DFT results

## cubic BaCl2 [Fm-3m, #225]
DFT (LDA) results
volume: 30.1 Å³ per atom
measured: volume = 32.95 Å³/atom (diffraction)

## trigonal Ti3VAl2C2 [P3m1, #156]
DFT-r2SCAN results
volume: 13.3 Å³ per atom

## orthorhombic CaPdGa [Pnma, #62]
DFT-r2SCAN results
volume: 20.1 Å³ per atom

## orthorhombic K2CrCl4 [Cmce, #64]
r2SCAN+rVV10 results
volume: 26.6 Å³ per atom

## La3LuS4 [Pm-3m]
DFT-PBEsol results
volume: 23.2 Å³ per atom

## tetragonal NbAs [I41md, #109]
PET-OMAD-S (machine-learned potential) results
volume: 17.2 Å³ per atom
measured: volume = 17.39 Å³/atom (diffraction)

## rhombohedral TlBaI3 [R3c, #161]
DFT-PBE results
volume: 53.5 Å³ per atom

## tetragonal BaZnAsF [P4/nmm, #129]
r2SCAN+rVV10 results
volume: 21.0 Å³ per atom

## hexagonal Li2W2P3Cl [P63/mmc, #194]
DFT-r2SCAN results
volume: 15.3 Å³ per atom

## tetragonal Pa9Sc [P4/nmm, #129]
DFT-r2SCAN results
volume: 24.6 Å³ per atom

## cubic LiRhAl2 [Fm-3m, #225]
DFT-r2SCAN results
volume: 13.6 Å³ per atom
measured: volume = 13.35 Å³/atom (diffraction)

## tetragonal La2ZnSb4 [I-4m2, #119]
DFT-r2SCAN results
volume: 28.9 Å³ per atom

## β-Pt2Si
DFT-PBE results
volume: 14.9 Å³ per atom
measured: Pt2Si (I4/mmm): volume = 15.49 Å³/atom (diffraction)

## fcc Au, -2% isotropic strain within the (001) plane
PW91 results
volume: 17.9 Å³ per atom
measured: unstrained Au (Fm-3m): volume = 16.96 Å³/atom (diffraction)

## rock-salt SnAs [Fm-3m]
DFT-r2SCAN results
volume: 23.7 Å³ per atom

## hcp Li [P63/mmc]
DFT-PBEsol results
volume: 20.2 Å³ per atom
measured: volume = 21.34 Å³/atom (78 K, diffraction)

## rhombohedral Fe2In3Sn3O7 [R3m, #160]
r2SCAN+rVV10 results
volume: 16.4 Å³ per atom

## BiRhS [Pca21]
DFT-r2SCAN results
volume: 19.8 Å³ per atom

## Ca2RhH4 [I4/mmm]
DFT-r2SCAN results
volume: 13.0 Å³ per atom

## rhombohedral Y2ScGaN4 [R-3m, #166]
PET-OMAD-S (machine-learned potential) results
volume: 12.2 Å³ per atom

## monoclinic KLaGeS4 [P21, #4]
DFT-PBE results
volume: 28.0 Å³ per atom

## rhombohedral Hf2CSi [R-3m, #166], pressurized to 2 GPa
DFT-PBE results
volume: 15.5 Å³ per atom

## trigonal Fe15MoO24 [P-3m1, #164]
r2SCAN+U results
volume: 10.9 Å³ per atom

## moissanite-6H (SiC), uniaxial [0001] strain of -0.8%
DFT-PBEsol results
volume: 10.3 Å³ per atom
measured: unstrained SiC (6-layer polytype, P63mc): volume = 10.36 Å³/atom (diffraction)